1. diiron silicide in P-3m1: r²SCAN percent a-axis strain at 1% volumetric strain 0.32, percent expansion of the c axis for 1% volume expansion 0.36
2. Zn₈Zr₂Sr₂Na in R3m: r2SCAN+rVV10 magnetization M 0.00 Bohr magnetons per atom
3. Sb2Te3 on GeI2: r2SCAN+rVV10 interface binding energy 11.90 meV Å⁻², separation between the two sheets 3.717 Å, interface dipole potential step 0.064 eV
4. melilite-type MgBa₂Ge₂O₇: a hybrid's calculation of manganese's light (HSE06 ΔSCF on r2SCAN+U's structure, scaled to measurement) photon energy of Mn(II) emission 2.306 eV
5. Ga3NAs2 in I-4m2: r2SCANh volume 18.2 Å³/atom
6. Cu2O in Pn-3m, Cl on O's site next to a vacancy of O: HSE pairing energy (isolated defects minus complex) for Fermi level at the valence band maximum 0.48 eV, pairing energy (isolated defects minus complex) for Fermi level in the middle of the gap 0.48 eV, pairing energy (isolated defects minus complex) for neutral defects 0.56 eV
7. HgMg₃O₄ in Cmmm, temperature: 300 K: r²SCAN cubic-to-harmonic force ratio in percent at classical thermal displacements 16, percent 4-phonon contribution to τ⁻¹ of heat-carrying phonons 13, off-diagonal contribution to lattice thermal conductivity in percent 19
8. Rh₇Cr₁₂AlO₄₈ in R3: r2SCAN+U with independent particles and r2SCAN+U's gap, where absorption reaches 1 per μm (remark: by direct transitions alone, 0.03 eV above the indirect gap) threshold energy hν for an absorption coefficient of 1 per micron 1.17 eV
9. TlPSeS₂ in Immm: r2SCAN+rVV10 shifted to the HSE06 gap a-axis refractive index at 589 nm 2.87, refractive index n along [010] at λ = 589 nm 2.70, refractive index for 589 nm light polarised parallel to the c-axis 2.91
10. ZnBa₂Si₂S₇ in C2/c: r2SCAN+rVV10 number of electrons in occupied 5p states per Ba atom 6.0, barium 5p band centre (filled states only, valence band top at zero) -11.79 eV, number of electrons in occupied 3d states per Zn atom 10, zinc 3d band centre (filled states only, valence band top at zero) -5.75 eV, number of electrons in occupied 3p states per Si atom 2.2, number of electrons in occupied 3p states per S atom 5.0
11. MgFeSnO4 in P4122: r2SCAN+U magnetization M 0.00 Bohr magnetons per atom
12. LiGa6Si in Cmc21: r2SCAN+rVV10 volume 20.3 Å³/atom
13. In₂ZnCo₆Sc₃ in C2/m: BEEF-vdW ΔH_f -0.18 eV atom⁻¹
14. La3Sc4Ga4 in Immm: r²SCAN unscreened plasma frequency 1.75 eV, rms electron group velocity at E_F 2.21 ×10⁵ m/s, ρ_0 × λ 37.6 ×10⁻¹⁶ Ω m², lowest free-carrier plasma energy 1.40 eV, highest plasma frequency ω_p in any direction 2.11 eV, ρλ product along the best axis 26.6 ×10⁻¹⁶ Ω m²
15. CrB-type YGe, (110) slab, top layer Y, then Ge: r²SCAN E_vac − E_F 2.38 eV
16. Pd₄MnBa₂As₃ in P-4m2: r²SCAN magnetization M 0.00 Bohr magnetons per atom